Calculated properties

Compound	Space group	System	Functional	Remark	Result	observed
Yb5Ir3 intermetallic	P4/ncc	-	DFT-r2SCAN	-	ΔE_hull 0.0 meV atom⁻¹; cohesive energy per atom 4.60 eV/atom; DOS at the Fermi level 2.55 per eV per atom; band value of the electronic specific heat coefficient 48.08 mJ/(mol K²); crystallographic density D_x 13.29 g/cm³; energy of formation including the spin-orbit interaction -0.694 eV/atom	-
ZnMnInS4	Imma	-	DFT-r2SCAN	-	vibrational entropy at 50 K 20.3 J/(mol K); vibrational entropy at 100 K 66.5 J/(mol K); vibrational entropy at 200 K 151.9 J/(mol K); vibrational entropy at 298 K 212.8 J/(mol K); vibrational entropy at 600 K 329.7 J/(mol K); vibrational entropy at 1000 K 417.2 J/(mol K)	-
Pu3F8	Pm-3m	-	DFT-r2SCAN	-	ΔE_hull 71 meV atom⁻¹; cohesive energy per atom 5.52 eV/atom; DOS at the Fermi level 0.76 per eV per atom; band value of the electronic specific heat coefficient 19.8 mJ/(mol K²); crystallographic density D_x 7.81 g/cm³; energy of formation including the spin-orbit interaction -3.934 eV/atom	-
Fe6GeB2	C2/m	-	r2SCAN, harmonic	-	upper-to-lower edge frequency ratio of the lowest phonon band gap (r2SCAN, 1 if no gap) 1.42; E_ZPE (r2SCAN) 55.7 meV atom⁻¹; vib. entropy (298 K, r2SCAN) 201.6 J/(mol K)	-
amorphous As45Ge25Se30	-	-	r2SCAN+rVV10	a learned potential made the glass	vibrational entropy S_vib at 300 K 4.58 k_B per atom; zero-point vibrational energy 28.6 meV atom⁻¹	-
BaPt2Ga2	P4/nmm	-	DFT-r2SCAN	-	ΔE_hull 48 meV atom⁻¹; cohesive energy per atom 4.69 eV/atom; DOS at the Fermi level 0.48 per eV per atom; band value of the electronic specific heat coefficient 5.70 mJ/(mol K²); crystallographic density D_x 10.54 g/cm³; energy of formation including the spin-orbit interaction -0.842 eV/atom	-
barium manganese hydride (BaMnH9)	P63/mmc	-	DFT-r2SCAN	-	vibrational entropy at 50 K 18 J/(mol K); vibrational entropy at 100 K 46 J/(mol K); vibrational entropy at 200 K 97 J/(mol K); vibrational entropy at 298 K 136 J/(mol K); vibrational entropy at 600 K 240 J/(mol K); vibrational entropy at 1000 K 343 J/(mol K)	-
wurtzite InAs	P63mc	-	DFT-PBEsol	-	lowest zone-center optical phonon frequency (negative if imaginary) 37.03 cm-1; linear thermal expansivity normal to the c-axis at 300 K 4.624 ppm/°C; linear thermal expansion coefficient parallel to the c axis at 300 K 5.175 ppm/°C; mode-averaged Grüneisen parameter at T = 300 K 0.571; constant-pressure heat capacity at 300 K 47.70 J/(mol K); S(298.15 K) 78.78 J/(mol K)	InAs (F-43m): linear thermal expansion coefficient = 5.3 10⁻⁶/K (298 K), Grüneisen parameter = 0.57 (high-temperature value, thermal expansion), standard entropy = 75.7 J/(mol K) (single crystal, 298 K); InAs (cubic, F-43m): heat capacity = 47.78 J/(mol K); InAs (zincblende, F-43m): linear thermal expansion coefficient = 5.19 10⁻⁶/K
La2Mn2C2N	C2/m	-	DFT-r2SCAN	-	ΔE_hull 117 meV atom⁻¹; cohesive energy per atom 5.40 eV/atom; DOS at the Fermi level 0.39 per eV per atom; band value of the electronic specific heat coefficient 6.37 mJ/(mol K²); crystallographic density D_x 6.97 g/cm³	-
calcium cobalt germanide (Ca3Co4Ge4)	I-43m	-	DFT-r2SCAN	-	ΔE_hull 19 meV atom⁻¹; cohesive energy per atom 4.13 eV/atom; DOS at the Fermi level 0.52 per eV per atom; band value of the electronic specific heat coefficient 13.5 mJ/(mol K²); crystallographic density D_x 5.58 g/cm³	-
titanium niobium silicide (TiNbSi4)	C2/m	-	PBEsol+DMFT	-	Sommerfeld coefficient γ 7.092 mJ/(mol K²)	-
anti-Th3P4-type La4Sb3	-	-	r2SCAN+rVV10	-	ΔE_hull 0.0 meV atom⁻¹; cohesive energy per atom 4.95 eV/atom; DOS at the Fermi level 1.14 per eV per atom; band value of the electronic specific heat coefficient 18.76 mJ/(mol K²); crystallographic density D_x 6.75 g/cm³; energy of formation including the spin-orbit interaction -1.341 eV/atom	formation enthalpy = -832.1 kJ/mol (300 K, direct-reaction isoperibol calorimetry)
ZnPd2In intermetallic	P4/mmm	-	PBEsol+DMFT	-	Sommerfeld coefficient γ 3.504 mJ/(mol K²)	-
NbV2Ir intermetallic	P42/mmc	-	DFT-r2SCAN	-	ΔE_hull 84 meV atom⁻¹; cohesive energy per atom 6.18 eV/atom; DOS at the Fermi level 0.56 per eV per atom; band value of the electronic specific heat coefficient 5.28 mJ/(mol K²); crystallographic density D_x 10.89 g/cm³; energy of formation including the spin-orbit interaction -0.463 eV/atom	-
SrPd2Sn	R-3m	-	DFT-r2SCAN	-	ΔE_hull 11 meV atom⁻¹; cohesive energy per atom 4.05 eV/atom; DOS at the Fermi level 0.50 per eV per atom; band value of the electronic specific heat coefficient 4.76 mJ/(mol K²); crystallographic density D_x 7.24 g/cm³; energy of formation including the spin-orbit interaction -0.730 eV/atom	-
amorphous Te55.56Ge22.22Sb22.22	-	-	r2SCAN+rVV10	a learned potential made the glass	vibrational entropy S_vib at 300 K 5.83 k_B per atom; zero-point vibrational energy 18.4 meV atom⁻¹	-
SrCuZn2Ga	Imm2	-	DFT-r2SCAN	-	ΔE_hull 67 meV atom⁻¹; cohesive energy per atom 2.56 eV/atom; DOS at the Fermi level 0.48 per eV per atom; band value of the electronic specific heat coefficient 5.60 mJ/(mol K²); crystallographic density D_x 6.02 g/cm³	-
LaTaRu2 intermetallic	P4/mmm	-	DFT-r2SCAN	-	ΔE_hull 98 meV atom⁻¹; cohesive energy per atom 6.40 eV/atom; DOS at the Fermi level 0.77 per eV per atom; band value of the electronic specific heat coefficient 7.24 mJ/(mol K²); crystallographic density D_x 11.59 g/cm³; energy of formation including the spin-orbit interaction -0.281 eV/atom	-
CaCuGa	Pnma	-	DFT-r2SCAN	-	ΔE_hull 0.0 meV atom⁻¹; cohesive energy per atom 3.32 eV/atom; DOS at the Fermi level 0.41 per eV per atom; band value of the electronic specific heat coefficient 2.91 mJ/(mol K²); crystallographic density D_x 4.97 g/cm³	-
Sr3PtZn3	Imm2	-	a learned potential, harmonic, at constant volume, without any electrons' part, on a structure that the potential relaxed and DFT didn't	-	harmonic vibrational heat capacity at T = 298 K using a machine-learning force field (MLFF) 170.8 J/(mol K)	-
Nb3Mn2Zn intermetallic	P4/mmm	-	DFT-r2SCAN	-	ΔE_hull 117 meV atom⁻¹; cohesive energy per atom 4.50 eV/atom; DOS at the Fermi level 0.30 per eV per atom; band value of the electronic specific heat coefficient 4.20 mJ/(mol K²); crystallographic density D_x 8.47 g/cm³	-
RhCo7 intermetallic	P-6m2	-2.4% (11-20) biaxial strain	PBEsol+DMFT	-	Sommerfeld coefficient γ 129.92 mJ/(mol K²)	-
amorphous HfO2–TiO2 (64 mol% HfO2, 36 mol% TiO2)	-	-	r2SCAN+rVV10	a learned potential made the glass	vibrational entropy S_vib at 300 K 2.27 k_B per atom; zero-point vibrational energy 70.8 meV atom⁻¹	-
amorphous Ge18Te72Se10 (at.%)	-	-	r2SCAN+rVV10	a learned potential made the glass	vibrational entropy S_vib at 300 K 5.82 k_B per atom; zero-point vibrational energy 19.7 meV atom⁻¹	-